Calculated properties

K3Cu2MnCl9 (space group P-3m1) was studied in r2SCAN+U, where its μ_0M equals 0.10 T and its spin polarisation P(E_F) equals 100 %.

Ba5V5O14 (space group C2/m) was studied in r2SCAN+U, where its μ_0M equals 0.23 T.

Within DFT-r2SCAN, Sc9In2Al (space group P4/mmm) is found to have a μ_0M of 0.24 T and a spin polarisation P(E_F) of 66 %.

Within DFT-r2SCAN, YMn6Co6 (space group Immm) is found to have a μ_0M of 0.96 T and a spin polarisation P(E_F) of -25 %.

Cs2Ac2USe6 (space group C2/m) was studied in r2SCAN+rVV10, where its μ_0M equals 0.054 T.

Within DFT-r2SCAN, Ni8Ga (space group I4/mmm) is found to have a μ_0M of 0.50 T and a spin polarisation P(E_F) of -61 %.

Rb2CdNpO6 (space group Fm-3m) was studied in DFT-r2SCAN, where its μ_0M equals 0.074 T and its spin polarisation P(E_F) equals -67 %.

Within DFT-r2SCAN, Bi4Ir6O19 (space group I23) is found to have a μ_0M of 0.053 T and a spin polarisation P(E_F) of -9 %.

Within DFT-r2SCAN, Pd2US4 (space group I41/a) is found to have a μ_0M of 0.17 T.

Within r2SCAN+U+rVV10, In3TiCl6 (space group P21/c) is found to have a μ_0M of 0.043 T.

Within DFT-r2SCAN, CeEuAgSi3 (space group Fmmm) is found to have a μ_0M of 0.092 T and a spin polarisation P(E_F) of 12 %.

Sc2S (space group P63mc) was studied in DFT-r2SCAN, where its μ_0M equals 0.031 T and its spin polarisation P(E_F) equals 46 %.

Within DFT-r2SCAN, Ti2AgC (space group P63/mmc) is found to have a μ_0M of 0.11 T and a spin polarisation P(E_F) of -32 %.

Within DFT-r2SCAN, Fe2Ge (space group Pnma) is found to have a μ_0M of 1.52 T and a spin polarisation P(E_F) of -38 %.

Within r2SCAN+U, RbK2NpCl6 (space group P21/c) is found to have a μ_0M of 0.14 T.

Within r2SCAN+rVV10, CuMnIn4Se8 (space group R3m) is found to have a μ_0M of 0.14 T and a spin polarisation P(E_F) of 100 %.

Within r2SCAN+rVV10, C14H18Fe (space group P-1) is found to have a μ_0M of 0.043 T.

Within DFT-r2SCAN, Sc3AgN (space group Pm-3m) is found to have a μ_0M of 0.16 T and a spin polarisation P(E_F) of -62 %.

Ni2Pt2Cu (space group Immm) was studied in DFT-r2SCAN, where its μ_0M equals 0.39 T and its spin polarisation P(E_F) equals -53 %.

YbMnIrGe2 (space group I-4m2) was studied in DFT-r2SCAN, where its μ_0M equals 0.020 T and its spin polarisation P(E_F) equals -39 %.

KPdIrO6 (space group P312) was studied in DFT-r2SCAN, where its μ_0M equals 0.17 T and its spin polarisation P(E_F) equals 100 %.

Y2NiMnO6 (space group P21/c) was studied in r2SCAN+U, where its μ_0M equals 0.54 T. Measurements on it find a saturation moment per atom of 0.497 μB (polycrystal, 5 K, magnetization up to 5 T).

Ni4Rh5 (space group I4/mmm) was studied in DFT-r2SCAN, where its μ_0M equals 0.79 T and its spin polarisation P(E_F) equals -9 %.

Within DFT-r2SCAN, Hf2MoSb (space group P4/mmm) is found to have a μ_0M of 0.038 T and a spin polarisation P(E_F) of -1 %.

Within DFT-r2SCAN, CoIr (space group Pnma) is found to have a μ_0M of 0.96 T and a spin polarisation P(E_F) of 2 %.

RaPtAsO6 (space group P312) was studied in DFT-r2SCAN, where its μ_0M equals 0.086 T and its spin polarisation P(E_F) equals -98 %.

RuV5Te12 (space group C2/m) was studied in r2SCAN+rVV10, where its μ_0M equals 0.18 T and its spin polarisation P(E_F) equals 33 %.

Pd2PtAu (space group P4/mmm) was studied in DFT-r2SCAN, where its μ_0M equals 0.18 T and its spin polarisation P(E_F) equals -52 %.

KMnFe2Br8 (space group P1) was studied in r2SCAN+U+rVV10, where its μ_0M equals 0.12 T.

CdRuF6 (space group R-3) was studied in DFT-r2SCAN, where its μ_0M equals 0.21 T.

Within r2SCAN+rVV10, Ba7Se5S (space group Cmcm) is found to have a μ_0M of 0.024 T and a spin polarisation P(E_F) of -6 %.

V2RhPt9 (space group P4/mmm) was studied in DFT-r2SCAN, where its μ_0M equals 0.095 T and its spin polarisation P(E_F) equals 39 %.